Simulation summary

[HSE] CdSnP2(100)/MgGeAs2(100), fit 2 (remark: not checked against measurements): valence band offset (CdSnP2 relative to MgGeAs2) = -0.04 eV, conduction band offset (CdSnP2 relative to MgGeAs2) = -0.36 eV
[HSE06 + spin-orbit coupling] Ba5Sb2O2 [P4/mmm]: undoped electrical conductivity over relaxation time along the a axis at 600 K = 0.0028 ×10¹⁸ per Ω m s, undoped electrical conductivity over relaxation time along the a axis at 900 K = 0.046 ×10¹⁸ per Ω m s, undoped electrical conductivity over relaxation time along the c axis at 600 K = 0.0037 ×10¹⁸ per Ω m s, undoped electrical conductivity over relaxation time along the c axis at 900 K = 0.066 ×10¹⁸ per Ω m s
[r²SCAN] CoNiIr2 [I-4m2]: density of states at the Fermi energy = 0.73 per eV per atom
[HSE] tetragonal RbNaS [P4/nmm, tetragonal], zinc substitutional on sodium, 1 in every 8 substituted (remark: doubtful: the moment doesn't fit the electron count, so bands are partly filled on this k-mesh): calculated width of the largest electronic gap close to E_F = 2.635 eV, calculated electronic gap between occupied and empty levels = 0.000 eV, cell spin magnetic moment = 0.739 Bohr magnetons, largest on-site spin moment = 0.038 Bohr magnetons
[r²SCAN with HSE06 band edges] triclinic magnesium pyrovanadate, fluorine substitutional on oxygen, 2i site at (0.13, 0.46, 0.79), under the growth conditions most favorable for the defect: defect formation energy at the valence band maximum (q = +1) = -2.44 eV, defect formation energy at the valence band maximum (q = 0) = 0.35 eV, defect formation energy at the valence band maximum (q = -1) = 4.52 eV
[r²SCAN] trigonal Ti4Au2C2N [P-3m1, trigonal], (0001) surface, slab: large: fluorine adsorption energy calculated with the r²SCAN functional = 0.10 eV
[r²SCAN+rVV10] glassy 62.1SiO2·24.1Y2O3·13.8B2O3 (remark: a learned potential made the glass): Cahill-Pohl minimum thermal conductivity at 300 K = 1.0 W m⁻¹ K⁻¹, high-temperature limit of the Cahill-Pohl minimum thermal conductivity = 1.2 W m⁻¹ K⁻¹, longitudinal acoustic (LA) sound velocity v_LA = 5.59 km s⁻¹, transverse elastic wave velocity = 3.02 km s⁻¹
[r²SCAN with HSE06 band edges] triclinic Ba8Al10O5(BO3)12 [P-1, triclinic], boron vacancy, 2i site at (0.07, 0.43, 0.33), under the growth conditions most favorable for the defect (remark: further charges may be stable): defect formation energy at the valence band maximum (q = +1) = 1.84 eV, defect formation energy at the valence band maximum (q = 0) = 4.44 eV, defect formation energy at the valence band maximum (q = -1) = 6.89 eV, defect formation energy at the valence band maximum (q = -2) = 10.10 eV, defect formation energy at the valence band maximum (q = -3) = 13.94 eV
[r²SCAN+rVV10] orthorhombic Rb2ZrSe3 [Cmcm, orthorhombic]: effective mass of electrons = 0.71 m0
[r²SCAN+U] rhombohedral Tl2InUI6 [R3, rhombohedral]: magnetisation μ_0M = 0.072 T
[r²SCAN+D3(BJ)] hexagonal zirconium(IV) selenide (ZrSe2) [P6_3/mmc, hexagonal], phosphorus substitutional on selenium (site 2 of 2), 1 in every 24 substituted: cell parameter a = 3.757 Å, lattice constant c = 24.99 Å, doped-site bond distance d_avg, averaged over the 3 nearest neighbours = 2.511 Å, relative change in volume per atom = 0.593 %
[r²SCAN] glassy Si0.51Mg0.28Y0.21O1.02N0.397 (remark: a learned potential made the glass): calculated bandgap with tail states = 3.459 eV
[r²SCAN+U] monoclinic Mn2VO5 [C2/c, monoclinic]: volume per atom = 12 Å3/atom
[HSE06 + spin-orbit coupling] In5As3Se3 [Pmm2], holes: Seebeck coefficient α for a doping density of 1e+18/cm³ at 900 K = 467 μV/K, Seebeck coefficient α for a doping density of 1e+19/cm³ at 900 K = 469 μV/K, Seebeck coefficient α for a doping density of 1e+20/cm³ at 900 K = 277 μV/K, Seebeck coefficient α for a doping density of 1e+21/cm³ at 900 K = 105 μV/K
[r²SCAN] Sc6IrAu5 [Cmmm]: reflection dip wavelength λ_dip = 480 nm, dip reflectivity R_dip = 23 %
[r²SCAN+rVV10] 1T-TiS2 [P-3m1] (remark: In frozen waves, with the same functional and other k-points, the mode nearest to the one at 121 cm⁻¹ lies at 139, so that frequency is doubtful): pressure derivative of the highest mode frequency = 4.0 cm-1/GPa, mode Grüneisen parameter γ of the highest optical phonon = 0.34, min. Grüneisen γ (modes ≥ 50 cm-1) = 0.34, bulk modulus of elasticity = 32 GPa; vs lab value: bulk modulus = 45.9 GPa (by x-ray diffraction under pressure)
[r²SCAN] C14 MoBe2 [P6_3/mmc, hexagonal]: ρλ figure of merit along the worst transport axis = 18.8 ×10⁻¹⁶ Ω m²
[r²SCAN + spin-orbit coupling] orthorhombic BaCaMnS3 [Cmcm, orthorhombic]: magnetocrystalline anisotropy constant = 0.061 MJ/m³, magnetic anisotropy ΔE = 0.056 meV per magnetic atom
[r²SCAN] tetragonal Sr5AgIn4 [P4/mmm, tetragonal]: unscreened free-carrier plasma energy ħω_p = 4.91 eV, lowest of the three principal unscreened plasma energies = 4.32 eV, lowest-energy plasmon = 9.99 eV, localized surface plasmon resonance quality factor −ε_1/ε_2 at 633 nm = 0.86, fraction of incident sunlight absorbed by an opaque specimen = 34 %, luminous transmittance of a 10 nm thick film = 42 %
[HSE] triclinic NdY3Mo8O30 [P1, triclinic] (remark: 4f levels left out): calculated band gap = 5.0 eV
[r²SCAN] ThNi2P2 [Pnma]: mean ε2 over 800–2500 nm (interband only, no Drude term) = 30
[r²SCAN] monoclinic Y2BiPaO8 [P2/m, monoclinic]: first-neighbor distance r(Bi–O) = 2.07 Å, first-neighbor distance r(Pa–O) = 2.17 Å, first-neighbor distance r(Y–O) = 2.24 Å
[GGA-PBEsol] orthorhombic BaSrHfS4 [Cmmm, orthorhombic], (001) biaxial strain, ε_∥ = +1%, ε_⊥ = 0 (remark: doubtful): directional harmonic mean hole mass ⟨1/m_h*⟩⁻¹ = 0.838 m0
[HSE] glassy La40O60, gadolinium substitutional on lanthanum, mean across sites (remark: this method missed its lab check; a learned potential made the glass; only 1 of 6 sites gave a value): 0 → +1 charge transition level above the valence band top, atoms fixed in the relaxed structure of charge state 0 = -0.23 eV, vertical defect level below E_c, charge state 0 to +1 = 5.15 eV